Task: estimate the DD-r2SCANH with spin-orbit coupling result for defect chalcopyrite zinc thiogallate (No. 82).
Answer: computed band gap 4.10 eV

Task: estimate the r2SCAN+rVV10 result for mercury indium selenide (No. 82).
Answer: shear modulus 16 GPa and Young's modulus 41 GPa

Q: What does PBEsol give for Sc₂AlN₃ (No. 71)?
A: The lowest optical phonon at the zone centre (negative if imaginary) is 134.8 cm⁻¹, the mean lattice thermal conductivity at 300 K is 12.73 W/(m K) and the mean lattice thermal conductivity at 300 K with a single isotope of each element is 12.73 W/(m K).

Q: What does linear response in PBEsol give for fluorite-type cobalt disilicide (No. 225)?
A: The electron-phonon coupling λ is 0.38.

Task: estimate the PBE result for fcc silver.
Answer: Drude plasma energy (mean over directions) 8.993 eV, resistivity times mean free path, ρλ (mean over directions) 8.654 10⁻¹⁶ Ω m², Poisson's ratio (Hill average) 0.361, longitudinal speed of sound in a polycrystal 3.574 km/s, transverse speed of sound in a polycrystal 1.665 km/s and elastic Debye temperature 213.7 K
As measured, it has a plasma energy of 8.9 eV (Drude fit to optical data), a Poisson's ratio of 0.38 (fcc), a longitudinal speed of sound of 3650 m/s, or 3.65 km/s (298 K), a transverse speed of sound of 1.61 km/s (polycrystal, 295 K) and a Debye temperature of 210 K (calorimetric, from specific heat at very low temperatures).

Q: What does PBE give for Cr3AuGe6 (C2/m)?
A: The formation energy is 0.16 eV per atom.

Task: estimate the PBEsol result for Ta₂VWC₂ (No. 156).
Answer: resistivity times mean free path, ρλ (in the basal plane) 13.01 10⁻¹⁶ Ω m², resistivity times mean free path, ρλ (along c) 12.76 10⁻¹⁶ Ω m², Poisson's ratio (Hill average) 0.280, longitudinal speed of sound in a polycrystal 5.799 km/s, transverse speed of sound in a polycrystal 3.204 km/s and elastic Debye temperature 457.3 K

Task: estimate the PET-OMAD-S (machine-learned potential) result for delafossite copper indium oxide.
Answer: lowest optical phonon at the zone centre (negative if imaginary) 117.8 cm⁻¹

Task: estimate the PBEsol result for Zr₃NbC₄ (No. 221).
Answer: density 7.026 g/cm³, mean distance to the nearest neighbour 2.305 Å, lattice constant a 4.610 Å, mean distance from Zr to its 6 nearest neighbours 2.305 Å and mean distance from Nb to its 6 nearest neighbours 2.305 Å

Task: estimate the r2SCAN+rVV10 result for Sc₂SiI₂ (No. 166).
Answer: exfoliation energy 15.0 meV/Å²

Task: estimate the r2SCAN result for LuHfW₃Re (No. 160).
Answer: density 16.47 g/cm³, energy above competing phases 14 meV/atom, cohesive energy 7.18 eV/atom and states at Fermi level 0.42 per eV per atom

Task: estimate the r2SCAN+rVV10 result for hcp cadmium (No. 194).
Answer: density of states within about 0.2 eV of the Fermi level 0.203 states/eV per atom and mean Fermi velocity 15.06 10⁵ m/s